DFT results

Ti<sub>5</sub>Sr<sub>4</sub>BaO<sub>15</sub> (space group P4/mmm) by r²SCAN => Ba 5p orbital occupancy per atom 5.9, occupied Ba 5p band center relative to the valence band maximum -10.13 eV, Ti 3d orbital occupancy per atom 2.0, occupied Ti 3d band center relative to the valence band maximum -3.32 eV, O 2p orbital occupancy per atom 5.1, occupied O 2p band center relative to the valence band maximum -2.25 eV
In<sub>4</sub>NiY (space group Cmcm) by r²SCAN => Y 4d orbital occupancy per atom 2.1, occupied Y 4d band center relative to the Fermi level -2.36 eV, Ni 3d orbital occupancy per atom 8.9, occupied Ni 3d band center relative to the Fermi level -1.96 eV, In 5s orbital occupancy per atom 1.1, occupied In 5s band center relative to the Fermi level -5.94 eV
In<sub>2</sub>Cu<sub>5</sub> (space group Cccm), with the lattice vectors of Ag<sub>5</sub>In<sub>2</sub> by r²SCAN+rVV10 (remark: doubtful: a control may not isolate what it is meant to, or may not be quite as described) => density of states N(E) averaged over approximately E<sub>F</sub> ± 0.4 eV 0.349 states/eV per atom
ZrLi<sub>2</sub>Cs<sub>2</sub>Se<sub>4</sub> (space group C222) by GGA-PBEsol => CBM effective mass 0.99 m_e
InY<sub>3</sub>O (space group P4/nmm) by r²SCAN => real part of the dielectric constant at a wavelength of 633 nm -2.6, ε<sub>2</sub> at 633 nm 17
GaBiSO<sub>6</sub> (space group P312) by r²SCAN+D3(BJ) => softest optical mode frequency at q = 0 (negative if unstable) 86.27 1/cm, ε<sub>∞</sub> (isotropic average) 4.721, long-wavelength refractive index n<sub>∞</sub> averaged over polarisation directions 2.173, birefringence Δn (n<sub>e</sub> − n<sub>o</sub>) 0.054
wurtzite ZnSe (space group P6<sub>3</sub>mc) by r²SCAN+D3(BJ) => mean atomic volume 22 A^3/atom [experimental value: volume 22.39 Å³/atom (diffraction)]
NbFeO<sub>3</sub>F (space group P2<sub>1</sub>/m) by r²SCAN+U => elastic tensor component C<sub>44</sub> 35.5 GPa, elastic tensor component C<sub>55</sub> 32.1 GPa, elastic tensor component C<sub>66</sub> 45.7 GPa, elastic tensor component C<sub>15</sub> -7.8 GPa, elastic tensor component C<sub>25</sub> -7.4 GPa, elastic tensor component C<sub>35</sub> -41.9 GPa
Bi-II by r²SCAN+rVV10 => real part of the dielectric constant at a wavelength of 633 nm -23, ε<sub>2</sub> at 633 nm 19
ordered NiSn<sub>1.25</sub>Ge<sub>0.75</sub> (space group P-43m), +2.4% [001] uniaxial strain by DFT-LDA => mean atomic volume 18 A^3/atom
Li2UI6 (space group P-31c) by r²SCAN+rVV10 shifted to the HSE06 gap => n<sub>∞</sub> 2.04, electronic contribution to the dielectric constant 4.17, real part of the complex refractive index at 589 nm 2.12, birefringence Δn at long wavelengths 0.035, optical birefringence at 589 nm 0.048, energy at which direct absorption first reaches 1 per micrometre 2.62 eV
V<sub>4</sub>C<sub>3</sub> (space group Cmmm), neutral vacant vanadium site (5-fold site), 28-atom simulation cell, V-rich chemical potentials by optB88-vdW (remark: doubtful: it includes the strain energy of another functional's geometry) => formation energy 4.7 eV
amorphous In<sub>0.55</sub>Zn<sub>0.45</sub>O<sub>1.28</sub> by r²SCAN+rVV10 (remark: a learned potential made the glass) => density ρ 6.39 g cm⁻³
Ti3In (space group I4/mmm) by DFT-LDA => softest optical mode frequency at q = 0 (negative if unstable) 133.9 1/cm
MoCs<sub>2</sub>OF<sub>5</sub> (space group I4mm), -2.4% equibiaxial strain in (001) by HSE => cell length a 6.431 Å, cell length c 9.486 Å, density ρ 4.003 g cm⁻³, mean nearest-neighbor separation 2.177 Å, shortest Mo–X distance (X in the first shell) 1.689 Å, longest Mo bond length in the first coordination shell 1.689 Å
HoRbSe<sub>2</sub> (space group R-3m) by GW (G0W0@r²SCAN) (remark: 4f levels left out) => calculated direct gap E<sub>g</sub>^dir 4.39 eV, Z<sub>VBM</sub> 0.79, QP renormalization factor Z<sub>CBM</sub> 0.81